Calculations on Y4CoPd3 (space group P4/mmm) with r2SCAN meta-GGA yield an energy above hull of 26 meV/atom, a cohesive energy of 4.88 eV/atom, a states at Fermi level of 0.56 per eV per atom, an unenhanced Sommerfeld coefficient of 10.56 mJ/(mol K²) and a density of 7.26 g/cm³. Calculations on amorphous tin-germanium-sulfur (14 at.% Sn, 32 at.% Ge and 54 at.% S) with r2SCAN+rVV10 (remark: a learned potential made the glass) yield a vibrational entropy at 300 K of 4.21 k_B per atom and a zero-point energy of 34.4 meV/atom. With PBEsol+DMFT, we obtain for Pt2Rh3Au4 (space group Fmm2) an electronic heat capacity coefficient γ of 54.459 mJ/(mol K²). Calculations on NbCrN (space group P4/nmm) with PBEsol+DMFT yield an electronic heat capacity coefficient γ of 3.060 mJ/(mol K²). Calculations on YbAl2Si2 (space group P-3m1) with r2SCAN meta-GGA yield an energy above hull of 0.0 meV/atom, a cohesive energy of 4.11 eV/atom, a states at Fermi level of 0.39 per eV per atom, an unenhanced Sommerfeld coefficient of 4.55 mJ/(mol K²), a density of 4.68 g/cm³ and a formation energy with spin-orbit coupling of -0.404 eV/atom. With r2SCAN meta-GGA, we obtain for VNi12Cu3 (space group P4/mmm) an energy above hull of 37 meV/atom, a cohesive energy of 4.53 eV/atom, a states at Fermi level of 0.85 per eV per atom, an unenhanced Sommerfeld coefficient of 32.2 mJ/(mol K²) and a density of 9.15 g/cm³. With r2SCAN meta-GGA, we obtain for Mg3TiTa3N8 (space group R-3m) an energy above hull of 90 meV/atom, a cohesive energy of 6.10 eV/atom, a states at Fermi level of 0.17 per eV per atom, an unenhanced Sommerfeld coefficient of 6.0 mJ/(mol K²), a density of 7.88 g/cm³ and a formation energy with spin-orbit coupling of -1.301 eV/atom. With r2SCAN meta-GGA, we obtain for Y8Mg2In (space group C2/m) an energy above hull of 36 meV/atom, a cohesive energy of 3.67 eV/atom, a states at Fermi level of 0.84 per eV per atom, an unenhanced Sommerfeld coefficient of 21.9 mJ/(mol K²) and a density of 4.43 g/cm³. Calculations on Ir2CoZn (space group I-4m2) with PBEsol+DMFT yield an electronic heat capacity coefficient γ of 9.428 mJ/(mol K²). Calculations on Ba3Mn2IrO9 (space group R-3m) with r2SCAN+U yield a vibrational entropy (50 K) of 32 J/(mol K), a vibrational entropy (100 K) of 99 J/(mol K), a vibrational entropy (200 K) of 232 J/(mol K), a vibrational entropy (298 K) of 342 J/(mol K), a vibrational entropy (600 K) of 574 J/(mol K) and a vibrational entropy (1000 K) of 759 J/(mol K). In experiments on AgTlTe (Pnma), the standard entropy is 178.7 J/(mol K) (298 K, EMF). Calculations on AgTlTe (space group Pnma) with GGA-PBEsol yield a lowest optical phonon at the zone centre (negative if imaginary) of 24.43 cm⁻¹, a mean linear thermal expansion coefficient at 300 K of 22.52 10⁻⁶/K, a mean Grüneisen parameter at 300 K of 2.014, a heat capacity at constant pressure at 300 K of 76.98 J/(mol K) and an entropy at 298.15 K of 170.46 J/(mol K). With r2SCAN+rVV10, we obtain for Ag5Br7 (space group P-1) an energy above hull of 16 meV/atom, a cohesive energy of 2.55 eV/atom, a states at Fermi level of 0.57 per eV per atom, an unenhanced Sommerfeld coefficient of 16.0 mJ/(mol K²) and a density of 6.04 g/cm³. With r2SCAN meta-GGA, we obtain for Ta4WS8 (space group P63/mmc) an energy above hull of 27 meV/atom, a cohesive energy of 6.01 eV/atom, a states at Fermi level of 0.07 per eV per atom, an unenhanced Sommerfeld coefficient of 1.9 mJ/(mol K²), a density of 8.23 g/cm³ and a formation energy with spin-orbit coupling of -1.122 eV/atom. With r2SCAN meta-GGA, we obtain for FeCoRh (space group I4mm) an energy above hull of 8 meV/atom, a cohesive energy of 5.10 eV/atom, a states at Fermi level of 0.52 per eV per atom, an unenhanced Sommerfeld coefficient of 3.66 mJ/(mol K²) and a density of 9.64 g/cm³. Calculations on WCrMn2Fe2Al2 (space group P-4m2) with r2SCAN meta-GGA yield an energy above hull of 112 meV/atom, a cohesive energy of 4.37 eV/atom, a states at Fermi level of 0.83 per eV per atom, an unenhanced Sommerfeld coefficient of 15.76 mJ/(mol K²), a density of 7.83 g/cm³ and a formation energy with spin-orbit coupling of -0.058 eV/atom. Calculations on InAl(BO3)2 (space group R-3) with r2SCAN, harmonic yield a ratio of the lowest phonon gap's upper edge to its lower (1 if there is no gap) by r2SCAN of 1.13, a zero-point energy by r2SCAN of 106.2 meV per atom and a vibrational entropy at 298 K by r2SCAN of 121 J/(mol K). Calculations on La2NiAl4Ge2 (space group I4/mmm) with PBEsol+DMFT yield an electronic heat capacity coefficient γ of 8.523 mJ/(mol K²). With r2SCAN+rVV10, we obtain for amorphous Hf41La37Sc22 oxide (remark: a learned potential made the glass) a vibrational entropy at 300 K of 2.67 k_B per atom and a zero-point energy of 60.7 meV/atom. With r2SCAN meta-GGA, we obtain for SrRhCuAs2 (space group I-4m2) an energy above hull of 94 meV/atom, a cohesive energy of 4.07 eV/atom, a states at Fermi level of 0.61 per eV per atom, an unenhanced Sommerfeld coefficient of 7.20 mJ/(mol K²) and a density of 6.88 g/cm³. Calculations on Pd5AuGa6 (space group Cmmm) with r2SCAN meta-GGA yield an energy above hull of 115 meV/atom, a cohesive energy of 3.88 eV/atom, a states at Fermi level of 0.29 per eV per atom, an unenhanced Sommerfeld coefficient of 8.3 mJ/(mol K²), a density of 10.64 g/cm³ and a formation energy with spin-orbit coupling of -0.467 eV/atom. Calculations on half-Heusler ScPtBi with r2SCAN meta-GGA yield a vibrational entropy (50 K) of 15.6 J/(mol K), a vibrational entropy (100 K) of 44.4 J/(mol K), a vibrational entropy (200 K) of 87.6 J/(mol K), a vibrational entropy (298 K) of 115.5 J/(mol K), a vibrational entropy (600 K) of 166.8 J/(mol K) and a vibrational entropy (1000 K) of 204.6 J/(mol K). Calculations on PtSeS (space group P3m1) with r2SCAN+rVV10 yield an isochoric heat capacity (50 K) of 15.0 J/(mol K), an isochoric heat capacity (100 K) of 38.7 J/(mol K), an isochoric heat capacity (200 K) of 61.2 J/(mol K), an isochoric heat capacity (298 K) of 68.1 J/(mol K), an isochoric heat capacity (600 K) of 73.2 J/(mol K) and an isochoric heat capacity (1000 K) of 74.1 J/(mol K). Calculations on amorphous Ti21.7Zr9Si2.7O66.7 with r2SCAN+rVV10 (remark: a learned potential made the glass) yield a vibrational entropy at 300 K of 2.06 k_B per atom and a zero-point energy of 75.7 meV/atom. With PBEsol+DMFT, we obtain for Ru6CoAl (space group Pm-3) an electronic heat capacity coefficient γ of 53.888 mJ/(mol K²). Calculations on a (10-10) slab of Sc6RuGa2 (space group P-62m) (6.6 Å thick film) with PBEsol+DMFT yield an electronic heat capacity coefficient γ of 28.971 mJ/(mol K²). Calculations on AuSn2 with r2SCAN meta-GGA yield a volume change on forming from the elements of 1.76 %, a heat of formation of -49.5 kJ/mol and an energy above competing phases of -12.3 kJ/mol. Measurements on MgO (Fm-3m) find a standard entropy of 27 J/(mol K) (298.15 K, evaluated compilation). With a learned potential, harmonic, on a structure that the potential relaxed and DFT didn't, we obtain for wurtzite MgO (space group P6_3mc) a ratio of the lowest phonon gap's upper edge to its lower (1 if there is no gap) by a learned potential of 1, a zero-point energy by a learned potential of 76.9 meV per atom and a vibrational entropy at 298 K by a learned potential of 28.6 J/(mol K). Measurements on YCoC (P42/mmc) find a Sommerfeld coefficient of 14.01 mJ/(mol K²). With PBEsol+DMFT, we obtain for YCoC (space group P4_2/mmc) an electronic heat capacity coefficient γ of 19.983 mJ/(mol K²). With r2SCAN meta-GGA, we obtain for YTiAu4 (space group P4/mmm) an energy above hull of 46 meV/atom, a cohesive energy of 4.41 eV/atom, a states at Fermi level of 0.38 per eV per atom, an unenhanced Sommerfeld coefficient of 5.40 mJ/(mol K²), a density of 13.6 g/cm³ and a formation energy with spin-orbit coupling of -0.679 eV/atom. Calculations on NbRu (space group Pmma) with r2SCAN meta-GGA yield an energy above hull of 18 meV/atom, a cohesive energy of 6.66 eV/atom, a states at Fermi level of 0.36 per eV per atom, an unenhanced Sommerfeld coefficient of 1.70 mJ/(mol K²) and a density of 10.2 g/cm³. In the lab, MgS (Fm-3m) shows a standard entropy of 50.33 J/(mol K) (298.15 K). Calculations on MgS (space group P6_3mc) (starting from the P63mc structure) with r2SCAN meta-GGA yield an entropy at 298.15 K of 50.02 J/(mol K). Calculations on ZrVGe2 (space group P4/nmm) with PET-OMat, harmonic, on a structure that the potential relaxed and DFT didn't yield a ratio of the lowest phonon gap's upper edge to its lower (1 if there is no gap) by a learned potential of 1, a zero-point energy by a learned potential of 34.2 meV per atom and a vibrational entropy at 298 K by a learned potential of 121.2 J/(mol K).